Calculated properties

Within HSE06, BaMgSi in P63/mmc is found to have a calculated smallest direct band-gap energy E<sub>g</sub>,dir of 0.43 eV.

WP<sub>2</sub>H in R-3m was studied in HSE06, where its calculated smallest direct band-gap energy E<sub>g</sub>,dir equals 0.95 eV and its calculated band gap in the presence of spin-orbit coupling equals 0.65 eV.

MoO<sub>3</sub> in C2 was studied in r2SCAN+rVV10, where its calculated smallest direct band-gap energy E<sub>g</sub>,dir equals 2.25 eV. Experiment gives MoO3 (orthorhombic alpha-MoO3, Pnma) a smallest direct gap of 3.2 eV (nanostructure, diffuse reflectance spectroscopy).

Within HSE06, AgNiCl<sub>3</sub> in R-3c is found to have a calculated smallest direct band-gap energy E<sub>g</sub>,dir of 3.74 eV.

layered perovskite KLaTiO<sub>4</sub> was studied in HSE06, where its calculated smallest direct band-gap energy E<sub>g</sub>,dir equals 4.25 eV. When KLaTiO4 (P4/nmm) is measured, the band gap is 4.09 eV (powder).

K<sub>2</sub>PdBr<sub>5</sub> in P4/mmm was studied in HSE06, where its calculated smallest direct band-gap energy E<sub>g</sub>,dir equals 0.89 eV.

Na<sub>3</sub>ScO<sub>3</sub> in R-3c was studied in r2SCAN, where its calculated smallest direct band-gap energy E<sub>g</sub>,dir equals 3.99 eV.

Within HSE06, TlCuZrS<sub>3</sub> in Cmcm is found to have a calculated smallest direct band-gap energy E<sub>g</sub>,dir of 1.57 eV.

Within HSE06, KNa<sub>2</sub>CuO<sub>2</sub> in I4mm is found to have a calculated smallest direct band-gap energy E<sub>g</sub>,dir of 3.74 eV.

NaBTeO<sub>5</sub> in C2 was studied in r2SCAN, where its calculated smallest direct band-gap energy E<sub>g</sub>,dir equals 2.92 eV.

PbF<sub>4</sub> in I4<sub>1</sub>/a was studied in HSE06, where its calculated smallest direct band-gap energy E<sub>g</sub>,dir equals 3.70 eV.

Within HSE06, LiBeF<sub>3</sub> in Ibam is found to have a calculated smallest direct band-gap energy E<sub>g</sub>,dir of 9.97 eV, a mass density of 1.97 g/cm3 and an energy relative to competing phases of 4 meV per atom.

Within HSE06, KPO<sub>3</sub> in Pnma is found to have a calculated smallest direct band-gap energy E<sub>g</sub>,dir of 6.80 eV.

CsTaSe<sub>3</sub> in Cmc2<sub>1</sub> was studied in HSE06, where its calculated smallest direct band-gap energy E<sub>g</sub>,dir equals 0.46 eV.

KZn₂(BO₃)Br₂ in No. 155 was studied in HSE06, where its calculated smallest direct band-gap energy E<sub>g</sub>,dir equals 5.41 eV. In experiments on KZn2(BO3)Br2 (R32), the optical gap is 6.01 eV (UV absorption edge).

Cd(NO<sub>3</sub>)Br in Pc was studied in HSE06+D3, where its calculated smallest direct band-gap energy E<sub>g</sub>,dir equals 4.52 eV and its mass density equals 4.12 g/cm3.

Be<sub>3</sub>P<sub>4</sub>O<sub>13</sub> in P1 was studied in r2SCAN, where its calculated smallest direct band-gap energy E<sub>g</sub>,dir equals 6.69 eV.

BaLuF<sub>5</sub> in P4/nbm was studied in HSE06, where its calculated smallest direct band-gap energy E<sub>g</sub>,dir equals 8.69 eV.

Within r2SCAN, AgNiF<sub>3</sub> in R-3c is found to have a calculated smallest direct band-gap energy E<sub>g</sub>,dir of 2.11 eV.

Within LAK, CsKNaP in P-6m2 is found to have a calculated smallest direct band-gap energy E<sub>g</sub>,dir of 0.79 eV.

U(BO<sub>3</sub>)<sub>2</sub> in P-3m1 was studied in HSE06, where its calculated smallest direct band-gap energy E<sub>g</sub>,dir equals 3.00 eV.

Within HSE06, KSeO<sub>2</sub>Cl in P2<sub>1</sub>/m is found to have a calculated smallest direct band-gap energy E<sub>g</sub>,dir of 2.85 eV.

Within HSE06, Cs<sub>2</sub>KRhCl<sub>6</sub> in Fm-3m is found to have a calculated smallest direct band-gap energy E<sub>g</sub>,dir of 3.44 eV.

Li<sub>3</sub>CrTcO<sub>5</sub> in P1 was studied in r2SCAN+rVV10, where its calculated smallest direct band-gap energy E<sub>g</sub>,dir equals 1.22 eV.